DFT-r2SCAN gives SrCu2Al3 (Cmcm) an energy above hull (E$_{hull}$) of 0.0 meV atom⁻¹, a cohesive energy of the solid of 3.74 eV atom⁻¹, a N(E$_F$) of 0.19 per eV per atom, a γ$_{band}$ of 2.70 mJ/(mol K²) and a ρ$_{calc}$ of 4.47 g/cm³.
When Ga (Cmce) is measured, the cohesive energy is 66 kcal/mol, or 2.86 eV per atom (298 K, heat of sublimation), the Sommerfeld coefficient is 0.6 mJ/(mol K²) and the density is 5.904 g/cm³ (near STP). DFT-r2SCAN gives Ga (P-1) an energy above hull (E$_{hull}$) of 88 meV atom⁻¹, a cohesive energy of the solid of 2.75 eV atom⁻¹, a N(E$_F$) of 0.34 per eV per atom, a γ$_{band}$ of 0.80 mJ/(mol K²) and a ρ$_{calc}$ of 6.38 g/cm³.
DFT-r2SCAN predicts that YScPtAu (P4mm) has an energy above hull (E$_{hull}$) of 60 meV atom⁻¹, a cohesive energy of the solid of 5.39 eV atom⁻¹, a N(E$_F$) of 0.69 per eV per atom, a γ$_{band}$ of 6.48 mJ/(mol K²), a ρ$_{calc}$ of 10.77 g/cm³ and a formation energy per atom including spin-orbit coupling of -1.083 eV atom⁻¹.
DFT-r2SCAN predicts that HoCoC (No. 131) has an energy above hull (E$_{hull}$) of 0.0 meV atom⁻¹, a N(E$_F$) of 0.25 per eV per atom, a γ$_{band}$ of 1.80 mJ/(mol K²), a ρ$_{calc}$ of 8.74 g/cm³ and a M$_{tot}$ (excl. 4f) of 0.00 μB per formula unit.
r2SCAN+rVV10 gives Rb2Cl13 (P-1) an energy above hull (E$_{hull}$) of 90 meV atom⁻¹, a cohesive energy of the solid of 1.95 eV atom⁻¹, a N(E$_F$) of 0.07 per eV per atom, a γ$_{band}$ of 2.6 mJ/(mol K²) and a ρ$_{calc}$ of 2.31 g/cm³.
Experiment gives Co2P (Pnma) a density of 7.55 g/cm³ (theoretical density). DFT-r2SCAN gives Co2P (Pm) an energy above hull (E$_{hull}$) of 59 meV atom⁻¹, a cohesive energy of the solid of 4.68 eV atom⁻¹, a N(E$_F$) of 0.16 per eV per atom, a γ$_{band}$ of 1.17 mJ/(mol K²) and a ρ$_{calc}$ of 7.77 g/cm³.
DFT-r2SCAN predicts that Zr$_4$NiGe (No. 97) has an energy above hull (E$_{hull}$) of 46 meV atom⁻¹, a cohesive energy of the solid of 5.72 eV atom⁻¹, a N(E$_F$) of 1.03 per eV per atom, a γ$_{band}$ of 14.58 mJ/(mol K²) and a ρ$_{calc}$ of 7.13 g/cm³.
DFT-r2SCAN predicts that ordered Hf$_{1.5}$Ti$_{0.5}$CAs (No. 156) has an energy above hull (E$_{hull}$) of 39 meV atom⁻¹, a cohesive energy of the solid of 6.65 eV atom⁻¹, a N(E$_F$) of 0.53 per eV per atom, a γ$_{band}$ of 5.00 mJ/(mol K²), a ρ$_{calc}$ of 10.32 g/cm³ and a formation energy per atom including spin-orbit coupling of -1.061 eV atom⁻¹.
DFT-r2SCAN gives TbCoC$_2$ (No. 38) an energy above hull (E$_{hull}$) of 9 meV atom⁻¹, a N(E$_F$) of 0.33 per eV per atom, a γ$_{band}$ of 3.16 mJ/(mol K²) and a ρ$_{calc}$ of 8.37 g/cm³.
DFT-r2SCAN gives Hf$_3$CuO (No. 63) an energy above hull (E$_{hull}$) of 31 meV atom⁻¹, a cohesive energy of the solid of 6.37 eV atom⁻¹, a N(E$_F$) of 0.77 per eV per atom, a γ$_{band}$ of 9.05 mJ/(mol K²), a ρ$_{calc}$ of 12.97 g/cm³ and a formation energy per atom including spin-orbit coupling of -1.206 eV atom⁻¹.
DFT-r2SCAN predicts that MoNi4Pt5 (P4/mmm) has an energy above hull (E$_{hull}$) of 32 meV atom⁻¹, a cohesive energy of the solid of 5.43 eV atom⁻¹, a N(E$_F$) of 0.97 per eV per atom, a γ$_{band}$ of 22.9 mJ/(mol K²), a ρ$_{calc}$ of 16.04 g/cm³ and a formation energy per atom including spin-orbit coupling of -0.161 eV atom⁻¹.
DFT-r2SCAN gives SrPtGa$_3$ (No. 63) an energy above hull (E$_{hull}$) of 0.0 meV atom⁻¹, a cohesive energy of the solid of 3.96 eV atom⁻¹, a N(E$_F$) of 0.26 per eV per atom, a γ$_{band}$ of 3.05 mJ/(mol K²), a ρ$_{calc}$ of 8.12 g/cm³ and a formation energy per atom including spin-orbit coupling of -0.749 eV atom⁻¹.
DFT-r2SCAN predicts that TiRhAl (P63/mmc) has an energy above hull (E$_{hull}$) of 70 meV atom⁻¹, a cohesive energy of the solid of 5.40 eV atom⁻¹, a N(E$_F$) of 0.42 per eV per atom, a γ$_{band}$ of 2.97 mJ/(mol K²) and a ρ$_{calc}$ of 6.70 g/cm³.
DFT-r2SCAN gives Hf$_2$TiZn (No. 123) an energy above hull (E$_{hull}$) of 50 meV atom⁻¹, a cohesive energy of the solid of 4.82 eV atom⁻¹, a N(E$_F$) of 0.86 per eV per atom, a γ$_{band}$ of 8.08 mJ/(mol K²), a ρ$_{calc}$ of 10.24 g/cm³ and a formation energy per atom including spin-orbit coupling of -0.109 eV atom⁻¹.
DFT-r2SCAN gives HfIr$_6$Ga$_5$ (No. 71) an energy above hull (E$_{hull}$) of 53 meV atom⁻¹, a cohesive energy of the solid of 5.85 eV atom⁻¹, a N(E$_F$) of 0.26 per eV per atom, a γ$_{band}$ of 7.3 mJ/(mol K²), a ρ$_{calc}$ of 16.09 g/cm³ and a formation energy per atom including spin-orbit coupling of -0.551 eV atom⁻¹.
DFT-r2SCAN predicts that Hf2Co7 (Fmmm) has an energy above hull (E$_{hull}$) of 23 meV atom⁻¹, a cohesive energy of the solid of 5.29 eV atom⁻¹, a N(E$_F$) of 0.92 per eV per atom, a γ$_{band}$ of 19.62 mJ/(mol K²), a ρ$_{calc}$ of 11.05 g/cm³ and a formation energy per atom including spin-orbit coupling of -0.203 eV atom⁻¹.
DFT-r2SCAN predicts that Zr$_5$Au$_3$B (No. 193) has an energy above hull (E$_{hull}$) of 0.0 meV atom⁻¹, a cohesive energy of the solid of 5.61 eV atom⁻¹, a N(E$_F$) of 0.81 per eV per atom, a γ$_{band}$ of 17.19 mJ/(mol K²), a ρ$_{calc}$ of 10.35 g/cm³ and a formation energy per atom including spin-orbit coupling of -0.657 eV atom⁻¹.
r2SCAN+U gives NiIrAsO$_6$ (No. 163) an energy above hull (E$_{hull}$) of 77 meV atom⁻¹, a N(E$_F$) of 0.14 per eV per atom, a γ$_{band}$ of 2.97 mJ/(mol K²), a ρ$_{calc}$ of 7.59 g/cm³ and a formation energy per atom including spin-orbit coupling of -1.168 eV atom⁻¹.
DFT-r2SCAN gives Sr2Pd5Au5 (Pmmm) an energy above hull (E$_{hull}$) of 0.0 meV atom⁻¹, a cohesive energy of the solid of 3.97 eV atom⁻¹, a N(E$_F$) of 0.32 per eV per atom, a γ$_{band}$ of 9.0 mJ/(mol K²), a ρ$_{calc}$ of 11.74 g/cm³ and a formation energy per atom including spin-orbit coupling of -0.542 eV atom⁻¹.
DFT-r2SCAN gives Ba6RhPtAg2 (P21/c) an energy above hull (E$_{hull}$) of 29 meV atom⁻¹, a cohesive energy of the solid of 3.27 eV atom⁻¹, a N(E$_F$) of 0.70 per eV per atom, a γ$_{band}$ of 16.5 mJ/(mol K²), a ρ$_{calc}$ of 5.59 g/cm³ and a formation energy per atom including spin-orbit coupling of -0.348 eV atom⁻¹.
DFT-r2SCAN predicts that Au4Zn4Sn (I4/m) has an energy above hull (E$_{hull}$) of 124 meV atom⁻¹, a cohesive energy of the solid of 2.62 eV atom⁻¹, a N(E$_F$) of 0.30 per eV per atom, a γ$_{band}$ of 6.30 mJ/(mol K²), a ρ$_{calc}$ of 12.3 g/cm³ and a formation energy per atom including spin-orbit coupling of -0.083 eV atom⁻¹.
DFT-r2SCAN gives Zr$_2$CoCuSn$_2$ (No. 156) an energy above hull (E$_{hull}$) of 0.0 meV atom⁻¹, a cohesive energy of the solid of 4.89 eV atom⁻¹, a N(E$_F$) of 0.08 per eV per atom, a γ$_{band}$ of 1.08 mJ/(mol K²), a ρ$_{calc}$ of 8.04 g/cm³ and a formation energy per atom including spin-orbit coupling of -0.466 eV atom⁻¹.
DFT-r2SCAN predicts that Sc$_3$PdAl$_3$Ge$_2$ (No. 189) has an energy above hull (E$_{hull}$) of 0.0 meV atom⁻¹, a cohesive energy of the solid of 4.70 eV atom⁻¹, a N(E$_F$) of 0.42 per eV per atom, a γ$_{band}$ of 9.00 mJ/(mol K²) and a ρ$_{calc}$ of 4.94 g/cm³.
DFT-r2SCAN predicts that BaCa$_3$Au (No. 221) has an energy above hull (E$_{hull}$) of 26 meV atom⁻¹, a cohesive energy of the solid of 2.72 eV atom⁻¹, a N(E$_F$) of 0.69 per eV per atom, a γ$_{band}$ of 8.10 mJ/(mol K²), a ρ$_{calc}$ of 3.68 g/cm³ and a formation energy per atom including spin-orbit coupling of -0.382 eV atom⁻¹.